Simulation summary

Q: What does r2SCAN give for HfTaC (No. 156) (remark: doubtful: the cell is unstable against strain in DFT)?
A: The C11 is 414.2 GPa, the C12 is 100.7 GPa, the C13 is 91.26 GPa, the C33 is 420.9 GPa and the C44 is -24.91 GPa.

Q: What does r2SCAN give for a RbAc₂Ag₅Sn(0001) slab (No. 187)?
A: The surface formation energy is 0.32 J m⁻².

Q: What does GLLB-SC give for PtS (P42/mmc)?
A: The calculated lowest direct band-gap energy E_dir is 1.317 eV.
In the lab, it shows an optical gap of 1.4 eV (at an unstated temperature, by diffuse reflectance).

Q: What does r2SCAN give for ordered GaP₀.₅As₀.₅ (No. 115) (+0.5% biaxial strain parallel to (100))?
A: The total (electronic + ionic) dielectric constant is 12.5.

Q: What does a study of an altermagnet's splitting in HSE06 (with r2SCAN+U+rVV10's k-mesh correction) give for Rb3FeCl5 (I422) (remark: from a coarse k-mesh)?
A: The average altermagnetic spin splitting (HSE06) is 0.001 eV.

Task: estimate the r2SCAN+rVV10, averaged at 300 K result for defect chalcopyrite cadmium indium selenide.
Answer: average hole effective mass 0.77 mₑ

Q: What does r2SCAN give for CsCu3S2 (P-3m1)?
A: The net magnetic moment μ is 0.00 μB/atom.

Q: What does r2SCAN give for Li₂GeTeO₆ (No. 146)?
A: The net magnetic moment μ is 0.00 μB/atom.

Q: What does WC give for magnesia (No. 225) (+2.4% (001) biaxial strain, out-of-plane dimension fixed)?
A: The calculated band gap is 4.20 eV.
Experiment gives unstrained MgO (Fm-3m) a band gap of 7.77 eV.

Q: What does PBEsol give for GeSi₂ (No. 164) (-2.4% biaxial strain parallel to (0001))?
A: The ΔE vs. the undeformed cell is 16.01 meV atom⁻¹ and the avg. in-plane stress (+ = tension) is -5.252 GPa.

Task: estimate the PBEsol result for beta-Ga2Se3 (Cc).
Answer: minimum interatomic distance 2.356 Å

Q: What does rev-vdW-DF2 give for a sheet of chromium thiophosphate (No. 12) (2-layer stack)?
A: The cleavage energy Ecl is 0.31 J m⁻².

Task: estimate the r2SCAN+rVV10 result for TlUS3 (Pnma).
Answer: ρ_calc 6.70 g cm⁻³ and cohesive energy per atom 4.72 eV per atom

Q: What does r2SCAN give for Sc₃BeC₄ (No. 71)?
A: The highest Γ-point phonon frequency without LO–TO splitting is 1151 cm-1, the wavenumber of the softest optical phonon is 181 cm-1 and the RMS phonon frequency is 490 cm-1.

Q: What does MACE-MPA-0 (machine-learned potential) give for VAlNAs (No. 156) (remark: doubtful: it relaxed to a cell whose proportions differ from the given one's by over 8%)?
A: The volume is 15.5 Å³ per atom.

Q: What does r2SCAN give for Hf₆GeAs₂ (No. 189)?
A: The volume is 19.2 Å³ per atom.

Q: What does r2SCAN+D4 give for LiPH₂S₂ (No. 12)?
A: The volume is 16.5 Å³ per atom.

Task: estimate the r2SCAN+rVV10 result for Tl₂ThCl₆ (No. 164).
Answer: E_form -1.96 eV per atom

Task: estimate the r2SCAN result for a sheet of Y₂C₂IBr (remark: doubtful).
Answer: WF 4.55 eV

Q: What does r2SCAN+rVV10 give for K₂Co₄As₂Cl (No. 65)?
A: The ρ_calc is 4.89 g cm⁻³, the energy above the convex hull of competing phases is 105 meV atom⁻¹, the cohesive energy per atom is 3.86 eV per atom and the electronic DOS g(EF) is 0.40 per eV per atom.

Q: What does PBE give for CsHfS₂ (No. 166)?
A: The E_form is -1.40 eV per atom.

Task: estimate the PBEsol result for InAg₂Sb (No. 187).
Answer: calculated band gap 0.00 eV

Task: estimate the r2SCAN with independent particles and HSE06's gap, where absorption reaches 1 per μm result for Ba₃Ti₃O₆(BO₃)₂ (No. 189) (remark: by direct transitions alone, 0.45 eV above the indirect gap).
Answer: E(α = 1 μm⁻¹) 4.18 eV

Q: What does r2SCAN give for SrOsSi₃ (No. 107)?
A: The ρ_calc is 6.54 g cm⁻³, the energy above the convex hull of competing phases is 123 meV atom⁻¹, the cohesive energy per atom is 5.15 eV per atom and the electronic DOS g(EF) is 0.37 per eV per atom.

Task: estimate the HSE06 result for thallium borohydride (No. 129).
Answer: calculated band gap 4.11 eV

Q: What does PBEsol give for ordered AlAs₀.₂₅Sb₀.₇₅ (No. 115) (remark: doubtful)?
A: The average ε∞ is 11.83, the κl,avg (300 K) is 26.26 W/m-K, the lattice thermal conductivity perpendicular to the c axis at 300 K is 29.00 W/m-K, the κL along the c axis at 300 K is 20.80 W/m-K, the average κL at 300 K (isotopically pure) is 26.70 W/m-K and the direction-averaged n(0) is 3.440.

Q: What does PBE give for IrPS (Pca21)?
A: The ρ_calc is 9.19 g cm⁻³, the energy above the convex hull of competing phases is -182 meV atom⁻¹ and the cohesive energy per atom is 5.39 eV per atom.
Experimentally, IrPS (pyrite type) has a density of 9.4 g/cm³ (298 K, X-ray density).

Q: What does PBEsol give for SiPt (No. 51)?
A: The ρ_calc is 13.00 g cm⁻³, the average distance from each atom to its closest neighbor is 2.531 Å, the length of lattice vector a is 4.718 Å, the lattice parameter b is 2.829 Å, the lattice constant c is 4.272 Å and the ⟨dNN⟩ (Si site, 12-fold coordination) is 2.744 Å.
Experimentally, SiPt (MnP type, Pnma) has a density of 12.394 g/cm³ (X-ray density).

Q: What does HSE06 give for BaSnO₂ (No. 15)?
A: The calculated Eg (direct) is 2.81 eV.

Q: What does r2SCAN give for Pt₃B₂ (No. 155)?
A: The E_form is -0.15 eV per atom.

Task: estimate the PET-MAD-S 1.6 (machine-learned potential) result for Pb₃Si (No. 160).
Answer: E_form 0.35 eV per atom

Task: estimate the PBEsol result for Hf2CO (P-3m1) (on the lattice of Hf2CN).
Answer: resistivity–mean free path product in the basal plane 30.38 10⁻¹⁶ Ω m² and c-axis resistivity–mean free path product 11.47 10⁻¹⁶ Ω m²